Computed values

The (120) surface of YHfAu6 in P21/m was studied in the study of adsorption in HSE06+D4 (starting from r²SCAN's structures), where its energy of adsorption of oxygen from D4-corrected HSE06 equals -0.89 eV.
Within r²SCAN+rVV10, ScAl$_{3}$(111) grown on Cr$_{2}$AlC(0001) is found to have an ideal work of separation of 4.83 J m-2, a shortest nearest-neighbor distance across the interface of 2.62 Å and a Φ(ScAl$_{3}$) − Φ(Cr$_{2}$AlC) of -0.31 eV.
orthorhombic magnesium oxide in Cmc2$_{1}$ was studied in PBEsol, where its C$_{44}$ equals 61.84 GPa, its maximum phonon frequency at Γ (simulation cell) equals 543.6 1/cm, its Hill-averaged Poisson ratio equals 0.339, its speed of sound (longitudinal, polycrystalline) equals 7.739 km/s, its polycrystalline shear wave velocity equals 3.824 km/s and its Debye temperature from elastic constants equals 560.9 K. Experimentally, MgO (Fm-3m) has a longitudinal speed of sound of 9.661 km/s and a Debye temperature of 940 K. Experimentally, MgO (cubic, Fm-3m) has a Poisson's ratio of 0.18. Experimentally, MgO (rock salt, Fm-3m) has a transverse speed of sound of 6.051 km/s (298 K, Hill average of single-crystal elastic constants, ultrasonic pulse).
Within HSE06, Ce on Ga's site in beta-Ga2O3 in C2/m (site 4i at 0.34 0 0.19) (remark: further charges may be stable) is found to have an E$_{ZPL}$ (hole capture, initial charge 0) of 3.23 eV, a relaxation energy for hole capture in charge state 0 of 1.09 eV, an avg. phonon energy (h⁺ capture at q = 0) of 73 meV, a lower limit of the Huang-Rhys parameter for hole capture at q = 0 of 15.1, a classical hole capture barrier from the configuration coordinate diagram (initial charge 0) of 1.05 eV and an emission peak energy for radiative hole capture in charge state 0 of 2.14 eV.
CuPt-ordered GaAlAs$_{2}$ was studied in r²SCAN with spin–orbit coupling, where its S$_{a}$ (undoped, 900 K) equals -450 μV/K and its undoped thermopower at 900 K with ∇T along c equals -315 μV/K.
Within r2SCAN, triclinic Ga$_{3}$AlO$_{6}$ in P$\bar{1}$ is found to have a √⟨u²⟩ per Cartesian component for Ga at 298 K of 0.062 Å, a √⟨u²⟩ per Cartesian component for Al at 298 K of 0.062 Å and a √⟨u²⟩ per Cartesian component for O at 298 K of 0.070 Å.
orthorhombic CrPd$_{2}$Si$_{3}$ in Pmc2$_{1}$ was studied in r2SCAN (remark: metallic, and in good metals electrons carry most of the heat), where its Pugh's ductility index (B/G) equals 2.06, its compressional wave velocity equals 6.43 km/s, its transverse acoustic velocity equals 3.49 km/s, its mean acoustic wave velocity equals 3.90 km/s, its θ$_{Debye}$ equals 485 K and its κ$_{L}$,min equals 1.3 W m⁻¹ K⁻¹.
orthorhombic MgHgZnSe$_{3}$ in Pmm2 was studied in LDA, where its electron band mass equals 0.05 mₑ.
tetragonal Na$_{2}$TiWN$_{4}$ in I$\bar{4}$ was studied in PBEsol, where its direction-averaged optical dielectric constant equals 6.424, its directionally averaged long-wavelength refractive index equals 2.535 and its birefringence (n$_{e}$ − n$_{o}$) equals 0.209.
Within r2SCAN, Ac3Pa2N5S2 in I4/mmm is found to have an electron DOS mass m$_{de}$ of 0.46 mₑ, a conduction-band effective DOS at room temperature of 7.8e+18 per cm³, an energy separation to the next conduction band of 0.62 eV, a m$_{h}$* of 0.77 mₑ, a m$_{h}$* (DOS) of 2.8 mₑ and a N$_{V}$ (300 K) of 1.2e+20 per cm³.
Within r²SCAN+U, Sr2FeO3 in Immm (at 600 K) is found to have a size of cubic forces relative to harmonic forces in per cent for classical thermal motion of 23, a Γ$_{4ph}$ as a percentage of Γ$_{total}$ for heat-carrying phonons of 12 and a wave-like tunneling share of κ$_{L}$ in percent of 12.
amorphous Si70Zr21B9 oxynitride with 16% N was studied in r²SCAN+rVV10 (remark: a learned potential made the glass), where its Cahill-Pohl minimum thermal conductivity at room temperature equals 1.1 W m⁻¹ K⁻¹, its glass-limit thermal conductivity from Cahill's formula for T ≫ Θ$_{D}$ equals 1.2 W m⁻¹ K⁻¹, its speed of sound (longitudinal) equals 5.82 km/s and its shear wave velocity equals 3.40 km/s.
Within r2SCAN, monoclinic Li$_{6}$Ge$_{2}$O$_{7}$ in P2$_{1}$/c is found to have a hole mass 11° off the a-axis of 5.0 mₑ, an effective hole mass parallel to b of 6.0 mₑ and a hole effective mass at 11° from the normal to the ab plane of 32 mₑ.
Within HSE06, monoclinic MgNi$_{2}$O$_{3}$ in C2/m (remark: doubtful: two programs disagree under PBEsol) is found to have a calculated energy gap of 3.80 eV.
A neutral missing K atom in cubic potassium silicide in P$\bar{4}$3n (8e (0.17, 0.17, 0.17), K-rich environment) was studied in r2SCAN, where its unrelaxed defect formation energy equals 1.77 eV and its ΔM$_{tot}$ equals 0.9 Bohr magnetons.
rock-salt zinc oxide (+1% uniaxial strain parallel to [001]) was studied in HSE06, where its average volume per atom equals 9.8 Å³ per atom. Measurements on unstrained ZnO (P63mc) find a volume of 11.80 Å³/atom (diffraction).
SrYAuS3 in Cmcm was studied in r2SCAN, where its bulk elastic modulus equals 60 GPa.
monoclinic Mg$_{2}$Ir$_{2}$Ge$_{3}$ in C2/m was studied in r2SCAN, where its EFG tensor eigenvalue V$_{zz}$ for Mg equals -1.93 ×10²¹ V/m², its Mg quadrupolar asymmetry parameter η$_{Q}$ equals 0.68, its Mg quadrupolar coupling constant C$_{Q}$ (absolute value) equals 9.27 MHz and its Mg NQR frequency ν$_{NQR}$ (highest line) equals 2.59 MHz.
A (001) film of Ni5GeAs2 (about 11 Å thick (on the ordered crystal's own axes), with Sb for the outermost As) was studied in HSE12s+SOC, where its vacuum work function equals 4.96 eV.
tetragonal CaIn$_{2}$GaAl in I$\bar{4}$m2 was studied in PBEsol (remark: without LO-TO splitting), where its highest Γ-point phonon frequency equals 234 1/cm.
Within r2SCAN, cubic Li$_{13}$P$_{4}$N$_{10}$Br$_{3}$ in Fm$\bar{3}$m is found to have an average volume per atom of 11.4 Å³ per atom. Measurements on it find a volume of 11.70 Å³/atom (298 K, diffraction).
Lu5As2O10Cl in C2/m was studied in r2SCAN, where its EFG tensor eigenvalue V$_{zz}$ for As equals -24.9 ×10²¹ V/m², its As quadrupolar asymmetry parameter η$_{Q}$ equals 0.20, its As quadrupolar coupling constant C$_{Q}$ (absolute value) equals 187 MHz, its As NQR frequency ν$_{NQR}$ (highest line) equals 94.2 MHz, its EFG tensor eigenvalue V$_{zz}$ for Cl equals 4.46 ×10²¹ V/m² and its Cl quadrupolar asymmetry parameter η$_{Q}$ equals 0.41.
triclinic TiSOCl$_{6}$ in P$\bar{1}$ ((001) plane strained biaxially by -3%, remaining dimensions unchanged) was studied in SOGGA11, where its electron band mass equals 2.96 mₑ.
Cu$_{2}$O(110) grown on MgAl$_{2}$O$_{4}$(110) was studied in r²SCAN+rVV10, where its ideal work of separation equals 1.28 J m-2, its shortest nearest-neighbor distance across the interface equals 1.83 Å and its interface dipole equals 0.671 eV.